Calculated properties

formula, symmetry, functional, spin magnetisation [T], measured
Pt2NiAl, I4/mmm, r²SCAN + spin-orbit coupling, 0.20, -
VFeCoRh, #119, r²SCAN + spin-orbit coupling, 0.77, -
Mn5Co4Ru, #123, r²SCAN + spin-orbit coupling, 1.91, -
TiCo2Ga5, #139, r²SCAN + spin-orbit coupling, 0.06, -
YCo12B6, #166, r²SCAN + spin-orbit coupling, 0.61, saturation moment per atom = 0.2837 μB (magnetization)
Mn3Co4Ge, #139, r²SCAN + spin-orbit coupling, 1.65, -
FeIrCuGa, #216, r²SCAN + spin-orbit coupling, 0.72, -
NiPd2Cu, #166, r²SCAN + spin-orbit coupling, 0.28, -
Ni2Rh3, C2/m, r²SCAN + spin-orbit coupling, 0.63, -
CoFeSe4, #14, r²SCAN + spin-orbit coupling, 0.12, -
LaScNi17, #160, r²SCAN + spin-orbit coupling, 0.45, -
TiNi12Ga3, #123, r²SCAN + spin-orbit coupling, 0.17, -
CrCo7, #187, r²SCAN + spin-orbit coupling, 1.09, -
MnPd12Sn3, #123, r²SCAN + spin-orbit coupling, 0.23, -
Ta3Fe8Pt, R3m, r²SCAN + spin-orbit coupling, 1.22, -
Rb2MgVF6, #225, r²SCAN + spin-orbit coupling, 0.25, -